Simulation summary

Q: What does SevenNet-l3i5 (machine-learned potential) give for SmOCl in R-3m, no. 166?
A: The volume per atom is 22 Å³/atom.
When SmOCl (P4/nmm) is measured, the volume is 17.76 Å³/atom (diffraction).